Calculated properties

Within DFT-r2SCAN, Zr2MoPd (P4/mmm) is found to have a cell volume per atom of 19 Å³/atom.

Within DFT-r2SCAN, In3SnN4 (P-43m) is found to have a cell volume per atom of 16 Å³/atom.

Within DFT-r2SCAN, CsSrHf6N9 (P312) is found to have a cell volume per atom of 15 Å³/atom.

Within rVV10, CuSF (C2/m) is found to have a cell volume per atom of 16 Å³/atom.

Nb4F7 (Cmmm) (spin polarization neglected) was studied in DFT-r2SCAN, where its cell volume per atom equals 14 Å³/atom.

Ce4Pd3Bi8 (P-4m2) was studied in r2SCAN+rVV10, where its cell volume per atom equals 27 Å³/atom.

U2RhC2 (I4/mmm) was studied in DFT-r2SCAN, where its cell volume per atom equals 15 Å³/atom.

beta-lutetium pyrosilicate (at p = 4 GPa) was studied in r2SCAN-L, where its cell volume per atom equals 12 Å³/atom. When Lu2Si2O7 (C2/m) at ambient pressure is measured, the volume is 12.51 Å³/atom (293 K, diffraction).

palmierite-type Ba3Nb2O8 (R-3m) was studied in DFT-r2SCAN, where its cell volume per atom equals 17 Å³/atom. Measurements on it find a volume of 17.29 Å³/atom (diffraction).

Within LAK, rock-salt yttrium arsenide (Fm-3m) is found to have a cell volume per atom of 26 Å³/atom. In the lab, it shows a volume of 24.21 Å³/atom (diffraction).

ordered Mg0.5Hg0.5PbAs2 (I-4) (under biaxial strain of +1% in the (001) plane) was studied in DFT-r2SCAN, where its cell volume per atom equals 30 Å³/atom.

Bi3(Se2O5)(SeO3)3F (P21) was studied in DFT-r2SCAN, where its cell volume per atom equals 16 Å³/atom. When it is measured, the volume is 15.92 Å³/atom (296 K, diffraction).